First-principles data

r²SCAN run on RuN2 (space group #58), at T = 300 K (remark: metallic, and in good metals electrons carry most of the heat; the lattice part leaves out scattering by electrons, so may be too high) finished: electronic part of the thermal conductivity at 300 K derived from the electrical resistivity via the W–F law = 23 W/(m K), grain-interior phonon thermal conductivity parallel to a at 100 nm grain size = 14 W/(m K), κL along b in a single 100 nm grain = 23 W/(m K), lattice thermal conductivity along the c axis within a single 100 nm grain = 16 W/(m K)
r²SCAN run on CoNiSi4 (space group #123) (remark: metallic, and in good metals electrons carry most of the heat) finished: electronic part of the thermal conductivity at 300 K derived from the electrical resistivity via the W–F law = 120 W/(m K), bulk modulus divided by modulus of rigidity = 2.15, longitudinal sound velocity = 7.79 km/s, shear-wave speed cs = 4.17 km/s, Debye-averaged speed of sound = 4.66 km/s, Debye temperature TD = 596 K, glass limit of κ_lat = 1.7 W/(m K)
r²SCAN run on β-SrSi2 (space group I41/amd) (remark: metallic, and in good metals electrons carry most of the heat) finished: electronic part of the thermal conductivity at 300 K derived from the electrical resistivity via the W–F law = 23 W/(m K), bulk modulus divided by modulus of rigidity = 1.38, longitudinal sound velocity = 5.70 km/s, shear-wave speed cs = 3.46 km/s, Debye-averaged speed of sound = 3.83 km/s, Debye temperature TD = 402 K, glass limit of κ_lat = 0.88 W/(m K) [expt.: SrSi2 (P4332): mean speed of sound 3.62 km/s (polycrystal, average speed of the Debye model), Debye temperature 380 K (polycrystal, from elastic constants, quoted from Hashimoto et al.)]
r²SCAN run on Ni3Ti-type HfPd3 (remark: metallic, and in good metals electrons carry most of the heat) finished: electronic part of the thermal conductivity at 300 K derived from the electrical resistivity via the W–F law = 62 W/(m K), bulk modulus divided by modulus of rigidity = 2.17, longitudinal sound velocity = 4.92 km/s, shear-wave speed cs = 2.63 km/s, Debye-averaged speed of sound = 2.93 km/s, Debye temperature TD = 348 K, glass limit of κ_lat = 0.90 W/(m K)
r²SCAN run on Ti2PdZn (space group #139) (remark: metallic, and in good metals electrons carry most of the heat) finished: κe at 300 K (Wiedemann–Franz, PBEsol) = 31 W/(m K), bulk modulus divided by modulus of rigidity = 3.05, longitudinal sound velocity = 5.17 km/s, shear-wave speed cs = 2.47 km/s, Debye-averaged speed of sound = 2.78 km/s, Debye temperature TD = 332 K, glass limit of κ_lat = 0.91 W/(m K)
r²SCAN run on B1 ZrC, at T = 300 K (remark: metallic, and in good metals electrons carry most of the heat; the lattice part leaves out scattering by electrons, so may be too high) finished: electronic part of the thermal conductivity at 300 K derived from the electrical resistivity via the W–F law = 40 W/(m K), κph = 58 W/(m K), isotopically pure lattice thermal conductivity = 78 W/(m K), lattice thermal conductivity at a grain size of 100 nm = 33 W/(m K), phonon thermal diffusivity Dph = 24 mm²/s, ρc_v = 2.40 MJ/(m³ K), heat-capacity-weighted relative anharmonic linewidth (% of phonon frequency) = 0.48 [expt.: thermal conductivity 0.2 W/(cm K) (B1, 293 K)]
r²SCAN run on C40 VSi2 (remark: metallic, and in good metals electrons carry most of the heat) finished: electronic part of the thermal conductivity at 300 K derived from the electrical resistivity via the W–F law = 15 W/(m K), bulk modulus divided by modulus of rigidity = 1.16, longitudinal sound velocity = 9.24 km/s, shear-wave speed cs = 5.85 km/s, Debye-averaged speed of sound = 6.44 km/s, Debye temperature TD = 826 K, glass limit of κ_lat = 2.2 W/(m K) [expt.: longitudinal speed of sound 8.76 km/s (by ultrasonic measurement), transverse speed of sound 5.535 km/s (ultrasonic), Debye temperature 660 K (calorimetric, low-temperature specific heat)]
r²SCAN run on Sc3RuGa2Al3 (space group #189) (remark: metallic, and in good metals electrons carry most of the heat) finished: electronic part of the thermal conductivity at 300 K derived from the electrical resistivity via the W–F law = 29 W/(m K), bulk modulus divided by modulus of rigidity = 1.50, longitudinal sound velocity = 6.47 km/s, shear-wave speed cs = 3.84 km/s, Debye-averaged speed of sound = 4.25 km/s, Debye temperature TD = 487 K, glass limit of κ_lat = 1.2 W/(m K)
r²SCAN run on LuNi2Ge2 (space group #139) (remark: metallic, and in good metals electrons carry most of the heat) finished: electronic part of the thermal conductivity at 300 K derived from the electrical resistivity via the W–F law = 32 W/(m K), bulk modulus divided by modulus of rigidity = 2.66, longitudinal sound velocity = 4.63 km/s, shear-wave speed cs = 2.32 km/s, Debye-averaged speed of sound = 2.60 km/s, Debye temperature TD = 311 K, glass limit of κ_lat = 0.83 W/(m K)
r²SCAN run on BaAuGa (space group #198) (remark: metallic, and in good metals electrons carry most of the heat) finished: electronic part of the thermal conductivity at 300 K derived from the electrical resistivity via the W–F law = 12 W/(m K), bulk modulus divided by modulus of rigidity = 3.03, longitudinal sound velocity = 3.07 km/s, shear-wave speed cs = 1.47 km/s, Debye-averaged speed of sound = 1.65 km/s, Debye temperature TD = 162 K, glass limit of κ_lat = 0.36 W/(m K)
r²SCAN run on Y3Ru (space group Pnma) (remark: metallic, and in good metals electrons carry most of the heat) finished: electronic part of the thermal conductivity at 300 K derived from the electrical resistivity via the W–F law = 5.5 W/(m K), bulk modulus divided by modulus of rigidity = 2.22, longitudinal sound velocity = 4.18 km/s, shear-wave speed cs = 2.22 km/s, Debye-averaged speed of sound = 2.48 km/s, Debye temperature TD = 246 K, glass limit of κ_lat = 0.53 W/(m K)
r²SCAN run on 1H-CaAlSi (remark: metallic, and in good metals electrons carry most of the heat) finished: electronic part of the thermal conductivity at 300 K derived from the electrical resistivity via the W–F law = 16 W/(m K), bulk modulus divided by modulus of rigidity = 1.40, longitudinal sound velocity = 7.09 km/s, shear-wave speed cs = 4.29 km/s, Debye-averaged speed of sound = 4.74 km/s, Debye temperature TD = 501 K, glass limit of κ_lat = 1.1 W/(m K)
r²SCAN run on YMgCu2 (space group #194) (remark: metallic, and in good metals electrons carry most of the heat) finished: electronic part of the thermal conductivity at 300 K derived from the electrical resistivity via the W–F law = 29 W/(m K), bulk modulus divided by modulus of rigidity = 2.67, longitudinal sound velocity = 4.60 km/s, shear-wave speed cs = 2.30 km/s, Debye-averaged speed of sound = 2.58 km/s, Debye temperature TD = 290 K, glass limit of κ_lat = 0.73 W/(m K)
r²SCAN+rVV10 run on Ba2Sb (space group I4/mmm) (remark: metallic, and in good metals electrons carry most of the heat) finished: electronic part of the thermal conductivity (WF law, r2SCAN, 300 K) = 6.6 W/(m K), bulk modulus divided by modulus of rigidity = 1.59, longitudinal sound velocity = 3.08 km/s, shear-wave speed cs = 1.80 km/s, Debye-averaged speed of sound = 2.00 km/s, Debye temperature TD = 170 K, glass limit of κ_lat = 0.30 W/(m K)